Simulation summary

crystal  space group  case  lab value  functional  remark  magnetic moment per atom [μ_B/atom]
B2 YRh  No. 221  -  -  r2SCAN+rVV10  -  0.00
YVMnSi2  I-4m2  -  -  r2SCAN  -  0.16
C18H28CuN6O10  P-1  -  -  r2SCAN+rVV10  -  0.02
ScTe5  No. 2  -  -  r2SCAN  -  0.00
Sr2AlRhO6  No. 225  -  -  r2SCAN  -  0.00
IrCuGe2  Pmc21  -  -  r2SCAN  -  0.00
BiNi2GaO6  No. 146  -  -  HSE06  -  0.00
V4Pd21  I4/m  -  -  r2SCAN  -  0.26
NbCo3In2  P4/mmm  -  -  r2SCAN  -  0.00
Ni2Ir  No. 63  -  -  r2SCAN  -  0.66
Co2B  No. 140  -  saturation moment per atom 0.507 μB (printed per 3d atom)  r2SCAN+D4  -  0.88
TiSi31C32  No. 215  -  -  r2SCAN+rVV10  -  0.00
full-Heusler MnCo2Al  -  (001)-plane biaxial strain: -1.5%  unstrained MnCo2Al (Fm-3m): saturation moment per atom 1.018 μB  r2SCAN  -  1.11
La8Fe4Ti4GeAsP2N12  Pm  -  -  r2SCAN  -  0.03
TaV3Mn4  No. 47  -  -  r2SCAN  -  0.19
ordered HgTe0.25Se0.25S0.5  No. 121  -  -  r2SCAN+rVV10  -  0.00
Na3ScMo2O6  No. 12  -  -  r2SCAN+U  -  0.00
NbN2  No. 123  -  -  r2SCAN  -  0.00
CoNiAgCu  Pmm2  +1% uniaxial strain along [001]  -  PBEsol  -  0.49
Ti11Co4Pd9  Cmmm  -  -  r2SCAN  -  0.09
CrTaN2  No. 166  -  -  r2SCAN  -  0.00
Cs3Cu2AlMo4O16  No. 122  -  -  r2SCAN+U  -  0.00
Cs2LiCu5Se6  No. 134  -  -  PBEsol  -  0.00
Cu2Pd2O3  No. 141  -  -  r2SCAN+U  -  0.00
LiNi4O5  I4/m  -  -  r2SCAN  -  0.00
ZrGeTe4  No. 36  -  -  HSE06+D3  -  0.00
Y4CoSi2  No. 174  -  -  r2SCAN  the magnetic order is undecided  0.17
PtGeF6  No. 225  -  -  r2SCAN  -  0.00
VBe15Si16As32  I-4  -  -  r2SCANh  the magnetic order is undecided  0.05
CrF5  No. 19  -  -  r2SCAN+U+rVV10  -  0.00
SnMnO4  P21/c  -  -  optB88-vdW  -  0.00
CaZrN2  No. 141  -  -  r2SCAN  -  0.00